| crystal | symmetry | system | method | remark | result | experiment |
|---|---|---|---|---|---|---|
| Zn3TeSe2 | Cc | - | r²SCAN with spin–orbit coupling | - | S (undoped, τ ∝ 1/DOS, 900 K) -899 μV/K | - |
| Ag2NpI6 | R3 | - | r²SCAN+rVV10 | - | V/N 36.0 A^3/atom | - |
| Nb3In | Pm-3n | (110) surface, ending in In over Nb and, on the other side, ending in Nb over Nb and Nb | r2SCAN | - | mean surface excess energy per unit area 2.13 J m-2; mean direction-averaged surface stress (tensile positive) 3.3 N/m | - |
| K2CaYbBi2 | P-4m2 | - | r²SCAN+rVV10 | - | average K Bader charge 0.76 e; average Ca Bader charge 1.34 e; average Yb Bader charge 1.21 e; average Bi Bader charge -2.03 e | - |
| Ca3MoN3 | Cmcm | - | r2SCAN | - | phonon free energy at 50 K 55 meV/atom; phonon free energy at 100 K 54 meV/atom; phonon free energy at 200 K 43 meV/atom; phonon free energy at 298 K 25 meV/atom; phonon free energy at 600 K -71 meV/atom; phonon free energy at 1000 K -255 meV/atom | - |
| Ba4P2S | I41/amd | Se replacing P, sublattice concentration 1/8 | r2SCAN | - | length of lattice vector a 9.444 Å; unit cell dimension c 13.36 Å; average distance from the dopant site to its 6 nearest neighbors 3.287 Å; per-atom volume change ΔV/V_0 0.223 % | - |
| delta-TiCu | P4/mmm | - | OFR2 | - | V/N 13.8 A^3/atom | volume 14.08 Å³/atom (diffraction) |
| amorphous As23Sb20Se57 | - | - | r²SCAN with HSE06's shift | a learned potential made the glass; this method failed a lab check: Tauc gap, between like materials | theoretical Tauc band gap 1.403 eV | - |